First-principles data

## nickel ferrite (NiFe2O4) (space group C2/m, #12)
r2SCAN+U results
volume: 10 Å³/atom

## VW2 (space group I4/mmm)
PET-OMat-S (machine-learned potential) results
volume: 15 Å³/atom

## AgPtF6 (space group R-3, #148), external pressure of 4 GPa
PBEsol results
volume: 13 Å³/atom

## SnGe (space group P63mc)
PET-OMAD-S (machine-learned potential) results
volume: 29 Å³/atom

## AcGeF7 (space group P2_1/m, #11)
r2SCAN results
volume: 15 Å³/atom

## zircon-type lutetium phosphate
r2SCAN+rVV10 results
volume: 11 Å³/atom
measured: volume 11.44 Å³/atom (298 K, diffraction)

## Ni2BaSi2 (space group Cmcm, #63)
r2SCAN results
volume: 20 Å³/atom
measured: volume 19.70 Å³/atom (diffraction)

## AlTiAu2 (space group Fm-3m, #225)
r2SCAN results
volume: 16 Å³/atom